According to r2SCAN, Pd5B2 (C2/c) (at 300 K) has a third-order force as a percentage of the second-order force for classical thermal displacements of 19, a Γ_4ph as a percentage of Γ_total for heat-carrying phonons of 11 and a percent of lattice heat conduction due to interband phonon tunneling of 14.
According to r2SCAN, Ta2CrB2 (P4/mbm, no. 127) has a Ta 5d electron count per atom (filled states) of 3.9, a tantalum 5d band centre (filled states only, Fermi level at zero) of -3.37 eV, a Cr 3d electron count per atom (filled states) of 5.1, a chromium 3d band centre (filled states only, Fermi level at zero) of -1.96 eV, a B 2p electron count per atom (filled states) of 2.6 and a boron 2p band centre (filled states only, Fermi level at zero) of -4.07 eV.
According to r²SCAN+rVV10 shifted to the HSE06 gap, AuZrF6 (P-1) has a direct absorption onset at α = 1 μm⁻¹ of 3.26 eV, a computed E_onset − E_g of 0.05 eV, a direct absorption onset at α = 10 μm⁻¹ of 3.26 eV, a direct optical absorption coefficient α at λ = 589 nm of 0.00 per μm and a photovoltaic efficiency limit of a 0.5 μm film from direct optical transitions of 1.1 %.
According to PBEsol, YbPdLi4 (F-43m, no. 216) has a frequency of the lowest Γ-point optical mode (negative values denote imaginary frequencies) of -39.86 cm⁻¹.
At the r²SCAN with HSE06 band edges level, Si(111) with a RuO2 overlayer (remark: this method failed a lab check: a barrier's change between two nitrides or other such compounds on Si or Ge) shows a barrier height Φ_Bn of 0.321 eV and a barrier height Φ_Bp of 0.798 eV.
According to HSE06+D3(BJ), a 2D form of SnTiNb2S8 (C2, no. 5) (2-layer) has a cleaving energy of 0.47 J/m^2.
According to r2SCAN, Au4ZnIn2Sn3 (P3m1) has an elastic tensor component C11 of 102 GPa, an elastic tensor component C12 of 74.2 GPa, an elastic tensor component C13 of 57.4 GPa and an elastic tensor component C33 of 142 GPa.
At the r2SCAN level, YAgZrS4 (Imma, no. 74) shows a wavenumber ν̃ of the most intense IR line of 141 cm⁻¹, an IR intensity of the most intense mode of 1170 km/mol, a sum of IR intensities of 4139 km/mol and a maximum polar-mode LO frequency ω_LO of 352 cm⁻¹.
According to r²SCAN with HSE06 band edges, interstitial H in AgZnPO4 (P21/c) has a PL band width W(300 K) for hole capture by the -1 state of 0.51 eV.
According to r2SCAN, K3RaCu7S6 (C2/m, no. 12) has a principal EFG component V_zz at the Ra site of 0.81 ×10²¹ V/m² and an EFG asymmetry (Ra) of 0.58.
At the r2SCAN level, TaRhZn (P4/mmm, no. 123) shows a total magnetic moment per atom of 0.00 μB per atom.
According to r2SCAN, SrTi(PO4)2 (C2/c) has a volume per atom of 13.0 A^3/atom. Measurements on SrTi(PO4)2 (C2/c) find a volume of 12.90 Å³/atom (293 K, diffraction).